{"compound": "SrVHO2", "space_group": "P4/mmm", "method": "r²SCAN", "D_calc [g/cm³]": 5.04, "formation energy ΔEcp relative to the most competing phases [meV atom⁻¹]": -67, "crystal binding energy relative to isolated atoms [eV/atom]": 5.18}
{"compound": "rhombohedral potassium hexafluorovanadate(V) (KVF6)", "space_group": "R-3", "method": "r²SCAN", "magnetization M [μB per atom]": 0.00}
{"compound": "orthorhombic TaCuNa2Se4", "space_group": "Fddd", "method": "HSE", "computed bandgap [eV]": 2.54}
{"compound": "monoclinic TaHfYO6", "space_group": "P21/c", "method": "HSE", "magnetization M [μB per atom]": 0.00}
{"compound": "trigonal ReBiCs2O6", "space_group": "P3m1", "method": "r²SCAN", "computed bandgap [eV]": 2.87}
{"compound": "tetragonal Ta3Ba2CsO10", "space_group": "P4/mmm", "method": "HSE", "computed bandgap [eV]": 3.41}
{"compound": "CuAu-ordered AlGaAs2", "space_group": "P-4m2", "method": "PET-OMAD-S (machine-learned potential)", "bulk elastic modulus [GPa]": 65}
{"compound": "zinc-blende CdS", "space_group": "F-43m", "system": "+0.75% biaxial strain in the (110) plane", "observed": "unstrained CdS (F-43m): volume = 24.81 Å³/atom (diffraction)", "method": "MACE-MPA-0 (machine-learned potential)", "V/N [Å^3/atom]": 26.5}
{"compound": "ScAuGe", "space_group": "P63mc", "system": "-4.5% biaxial strain in the (0001) plane", "method": "r²SCAN", "strain energy Es [meV atom⁻¹]": 70.00, "half-trace of the in-plane stress tensor (compression negative) [GPa]": -13.66}
{"compound": "2H-BaMnO3", "space_group": "P63/mmc", "method": "r2SCAN+U", "magnetization M [μB per atom]": 0.00}
{"compound": "cubic InNa", "space_group": "Fd-3m", "method": "r²SCAN", "D(E) averaged from about 0.2 eV below to about 0.2 eV above EF [states/eV per atom]": 0.155, "average electron speed at the Fermi level [10⁵ m/s]": 7.110}
{"compound": "KLaTe2", "space_group": "R-3m", "observed": "a = 4.666, c = 24.411 Å (diffraction)", "method": "GGA-PBEsol", "D_calc [g/cm³]": 4.772, "average nearest-neighbor distance ⟨dNN⟩ [angstrom]": 3.284, "unit cell dimension a [angstrom]": 4.646, "cell parameter along the c axis [angstrom]": 24.19, "Te-site bond length averaged over the 6 nearest neighbours [angstrom]": 3.362}